Calculated properties

[r²SCAN, quasi-harmonic to first order, at constant pressure, with the electrons' part, if any] Cr₃GeSiV₃ (Ia3̄, #206): heat capacity at constant pressure at 300 K by r2SCAN = 178.4 J/(mol K)
[r²SCAN, quasi-harmonic to first order, at constant pressure, with the electrons' part, if any] MoTa₅ (P4/mmm, #123): heat capacity at constant pressure at 300 K by r2SCAN = 150.0 J/(mol K)
[r²SCAN+rVV10, quasi-harmonic to first order, at constant pressure, with the electrons' part, if any] delta-Sb₂Te: heat capacity at constant pressure at 300 K by r2SCAN = 74.7 J/(mol K)
[r²SCAN, quasi-harmonic to first order, at constant pressure, with the electrons' part, if any] BiCSc₃ (Pm3̄m, #221): heat capacity at constant pressure at 300 K by r2SCAN = 114.5 J/(mol K)
[r²SCAN, quasi-harmonic to first order, at constant pressure, with the electrons' part, if any] rocksaline MgN₂W: heat capacity at constant pressure at 300 K by r2SCAN = 69.2 J/(mol K)
[r²SCAN, quasi-harmonic to first order, at constant pressure, with the electrons' part, if any] GeNi₈Si₇ (P1̄, #2): heat capacity at constant pressure at 300 K by r2SCAN = 358 J/(mol K)
[r²SCAN, quasi-harmonic to first order, at constant pressure, with the electrons' part, if any] rock-salt CY: heat capacity at constant pressure at 300 K by r2SCAN = 45.4 J/(mol K)
[r²SCAN, quasi-harmonic to first order, at constant pressure, with the electrons' part, if any] chalcopyrite BeGeP₂: heat capacity at constant pressure at 300 K by r2SCAN = 79.2 J/(mol K)
[r²SCAN, quasi-harmonic to first order, at constant pressure, with the electrons' part, if any] Ge₂Ni₄Sc₃Si₂ (Immm, #71): heat capacity at constant pressure at 300 K by r2SCAN = 257 J/(mol K)
[r²SCAN, quasi-harmonic to first order, at constant pressure, with the electrons' part, if any] MnNi₄ (Cmmm, #65): heat capacity at constant pressure at 300 K by r2SCAN = 118.5 J/(mol K)
[r²SCAN+rVV10, quasi-harmonic to first order, at constant pressure, with the electrons' part, if any] ZnGa2SiAs4 (I-42m): heat capacity at constant pressure at 300 K by r2SCAN = 183.2 J/(mol K)
[r²SCAN+rVV10, quasi-harmonic to first order, at constant pressure, with the electrons' part, if any] Cs₂HgS₄Sn (P2₁/c, #14): heat capacity at constant pressure at 300 K by r2SCAN = 192.0 J/(mol K)
[r²SCAN, quasi-harmonic to first order, at constant pressure, with the electrons' part, if any] ScNiZn (Cmcm): heat capacity at constant pressure at 300 K by r2SCAN = 72.9 J/(mol K)
[r²SCAN, quasi-harmonic to first order, at constant pressure, with the electrons' part, if any] HfZr3N4 (P-3m1): heat capacity at constant pressure at 300 K by r2SCAN = 156.8 J/(mol K)
[r²SCAN, quasi-harmonic to first order, at constant pressure, with the electrons' part, if any] Mn₂MoSi₂V (P6̄2m, #189): heat capacity at constant pressure at 300 K by r2SCAN = 133.2 J/(mol K)
[r²SCAN, quasi-harmonic to first order, at constant pressure, with the electrons' part, if any] B₄Co₅Mg₂ (Pbam, #55): heat capacity at constant pressure at 300 K by r2SCAN = 221 J/(mol K)
[r²SCAN, quasi-harmonic to first order, at constant pressure, with the electrons' part, if any] RbBaSb (P63/mmc): heat capacity at constant pressure at 300 K by r2SCAN = 76.5 J/(mol K)
[r²SCAN+rVV10, quasi-harmonic to first order, at constant pressure, with the electrons' part, if any] GeP₃ (R3̄m, #166): heat capacity at constant pressure at 300 K by r2SCAN = 88.8 J/(mol K)
[r²SCAN, quasi-harmonic to first order, at constant pressure, with the electrons' part, if any] LuScO2 (R-3m): heat capacity at constant pressure at 300 K by r2SCAN = 84.4 J/(mol K)
[r²SCAN, quasi-harmonic to first order, at constant pressure, with the electrons' part, if any] Ca₃O₄Sr (Pm3̄m, #221): heat capacity at constant pressure at 300 K by r2SCAN = 176.0 J/(mol K)
[r²SCAN, quasi-harmonic to first order, at constant pressure, with the electrons' part, if any] Ag₆Cu₂Si₂Zn₃ (P4̄3m, #215): heat capacity at constant pressure at 300 K by r2SCAN = 328 J/(mol K)
[r²SCAN, quasi-harmonic to first order, at constant pressure, with the electrons' part, if any] ScTaN2 (P63/mmc): heat capacity at constant pressure at 300 K by r2SCAN = 73.2 J/(mol K)
[r²SCAN, quasi-harmonic to first order, at constant pressure, with the electrons' part, if any] CoTe (P63/mmc): heat capacity at constant pressure at 300 K by r2SCAN = 50.0 J/(mol K)
[r²SCAN, quasi-harmonic to first order, at constant pressure, with the electrons' part, if any] WC-type NV (P6̄m2, #187): heat capacity at constant pressure at 300 K by r2SCAN = 33.4 J/(mol K) [experimental value: NV (Fm-3m): heat capacity = 38 J/(mol K) (298.16 K, low-temperature calorimetry)]
[r²SCAN, quasi-harmonic to first order, at constant pressure, with the electrons' part, if any] Ge₄Ni₆Tb (R3̄m, #166): heat capacity at constant pressure at 300 K by r2SCAN = 278 J/(mol K)
[r²SCAN, quasi-harmonic to first order, at constant pressure, with the electrons' part, if any] SrCu3Sn4O12 (Im-3): heat capacity at constant pressure at 300 K by r2SCAN = 392 J/(mol K)
[r²SCAN, quasi-harmonic to first order, at constant pressure, with the electrons' part, if any] TiNb2C2 (C2/c): heat capacity at constant pressure at 300 K by r2SCAN = 96.5 J/(mol K)
[r²SCAN, quasi-harmonic to first order, at constant pressure, with the electrons' part, if any] Cd₂Cu₄Zn (R3̄, #148): heat capacity at constant pressure at 300 K by r2SCAN = 177.1 J/(mol K)
[r²SCAN, quasi-harmonic to first order, at constant pressure, with the electrons' part, if any] WNi6Al (P4/mmm): heat capacity at constant pressure at 300 K by r2SCAN = 188.8 J/(mol K)
[r²SCAN, quasi-harmonic to first order, at constant pressure, with the electrons' part, if any] FeO₄P-II: heat capacity at constant pressure at 300 K by r2SCAN = 99.6 J/(mol K)
[r²SCAN, quasi-harmonic to first order, at constant pressure, with the electrons' part, if any] Ag₂SiTe₄Zn (I4̄, #82): heat capacity at constant pressure at 300 K by r2SCAN = 192.0 J/(mol K)
[r²SCAN, quasi-harmonic to first order, at constant pressure, with the electrons' part, if any] CaGe2O5 (C2/c): heat capacity at constant pressure at 300 K by r2SCAN = 146.4 J/(mol K)